Calculated properties

r2SCAN+rVV10 predicts that a (01-12)-oriented surface of rhombohedral PbMgF6 (space group R-3) has a surface ionisation potential from a semi-local functional of 11.17 eV and a surface electron affinity at the semilocal level of 7.15 eV.
DFT-r2SCAN gives monoclinic RhGe3AsP2 (space group Cm) a net spin moment of 0.00 μB/atom.
DFT-HSE06 gives 2H-YCuO2 (space group P6_3/mmc) (remark: without LO-TO splitting) an ω_max(Γ) of 728 1/cm.
DFT (LDA) gives rhombohedral Hf2VB6 (space group R-3m) a ΔHf of -0.93 eV atom⁻¹.
DFT-r2SCAN predicts that orthorhombic La2Cu (space group Cmcm) has a net spin moment of 0.13 μB/atom.
DFT-PBE gives NbV2 (space group Fd-3m) a theoretical density of 7.07 g/cc, an energy above the convex hull of competing phases of 13 meV/atom, an E_coh of 5.96 eV atom⁻¹ and a N(EF) of 1.91 per eV per atom.
In experiments on AuAl2 (Fm-3m), the volume is 18.00 Å³/atom (diffraction). WC predicts that purple plague (AuAl2) (space group Fm-3m) has a volume per atom of 18.4 A^3/atom.
DFT-r2SCAN gives cubic CaVO2 (space group Fd-3m) a net spin moment of 0.00 μB/atom.
r2SCAN+U gives rhombohedral Yb6Ni3Al7O24 (space group R-3c) (remark: the magnetic order is undecided) a net spin moment of 0.07 μB/atom.
When unstrained PtGa2 (Fm-3m) is measured, the volume is 17.21 Å³/atom (diffraction). DFT-r2SCAN predicts that fluorite-type PtGa2 (+2% biaxial strain parallel to (110)) has a volume per atom of 17.6 A^3/atom.
r2SCAN+U predicts that tetragonal RbCr2OF5 (space group I4_1md) has a net spin moment of 0.00 μB/atom.
DFT-r2SCAN predicts that hexagonal MoPN (space group P6_3mc) has a volume per atom of 12.3 A^3/atom.
HSE06+D3 gives orthorhombic InSbS3 (space group Pnma) a net spin moment of 0.00 μB/atom.
DFT-r2SCAN gives triclinic Li3FeMoO5 (space group P1) a volume per atom of 8.8 A^3/atom.
r2SCAN+rVV10 predicts that hexagonal NdPt6B2 (space group P6/mmm) has a volume per atom of 16.5 A^3/atom.
EAM (force field) gives trigonal Pt2Cu (space group P-3m1) a volume per atom of 13.7 A^3/atom.
DFT-r2SCAN predicts that Li5Sn (space group P6/mmm) has a N(EF) of 0.416 per eV per atom.
r2SCAN+rVV10 predicts that Cd2As3I (space group C2/c) has a theoretical density of 5.99 g/cc, an energy above the convex hull of competing phases of -17 meV/atom and an E_coh of 2.51 eV atom⁻¹.
In experiments on InP (F-43m) at ambient pressure, the volume is 25.03 Å³/atom (diffraction). PET-MAD-S 1.6 (machine-learned potential) predicts that zinc-blende InP (space group F-43m) (P = 4 GPa) has a volume per atom of 24.3 A^3/atom.
PBE+D3(BJ) gives a 2D sheet of trigonal WSSe (space group P-3m1) (2 monolayers) a cleavage energy of 0.62 J m-2.
In experiments on YCo5 (P6/mmm), the density is 7.618 g/cm³ (CaCu5 type, X-ray density). DFT-r2SCAN gives CaCu5-type YCo5 a theoretical density of 7.72 g/cc, an energy above the convex hull of competing phases of 24 meV/atom, an E_coh of 4.70 eV atom⁻¹ and a N(EF) of 1.35 per eV per atom.
DFT-PBE predicts that ferberite (FeWO4) (space group P2/c) has a net spin moment of 0.00 μB/atom.
r2SCAN+U gives CrMoO3F3 (space group R3) a K0 of 32 GPa.
MACE-MPA-0 (machine-learned potential) predicts that zinc-blende CdSe (space group F-43m) (uniaxially strained by -2.4% along [001], zero transverse strain) has an E_strained − E_unstrained of 2.620 meV/atom and an axial stress under uniaxial loading (tensile positive) of -1.162 GPa.
DFT-r2SCAN gives orthorhombic Na2SiAs2 (space group Ibam) an optical dielectric constant calculated with r2SCAN of 7.02.
DFT-r2SCAN gives orthorhombic RbBa2Nb3O10 (space group Cmcm) a theoretical density of 5.73 g/cc, an energy above the convex hull of competing phases of 30 meV/atom and an E_coh of 6.30 eV atom⁻¹.
DFT-r2SCAN predicts that tetragonal V2Re3Ru2Al3 (space group P4/mmm) has a net spin moment of 0.00 μB/atom.
DFT-r2SCAN predicts that VCoB8 (space group P2/m) has a theoretical density of 4.39 g/cc, an energy above the convex hull of competing phases of 82 meV/atom, an E_coh of 6.11 eV atom⁻¹ and a N(EF) of 0.20 per eV per atom.
r2SCAN+rVV10 predicts that rhombohedral Ba4PbTe4S (space group R3m) has a theoretical density of 5.52 g/cc, an energy above the convex hull of competing phases of 30 meV/atom and an E_coh of 4.34 eV atom⁻¹.
DFT-r2SCAN gives trigonal Pt2SSe2Te (space group P3m1) a density of states N(E) averaged over approximately EF ± 0.4 eV of 0.254 states/eV per atom.
When VO (Fm-3m) is measured, the cohesive energy is 1195 kJ/mol (heats of formation). When VO (cubic, defect NaCl type, Fm-3m) is measured, the density is 5.76 g/cm³. DFT-r2SCAN gives VO (space group Pmmn) a theoretical density of 5.72 g/cc and an E_coh of 5.98 eV atom⁻¹.
DFT-r2SCAN predicts that triclinic HgPSeS2 (space group P-1) has a conduction-band effective mass of 0.48 m_0.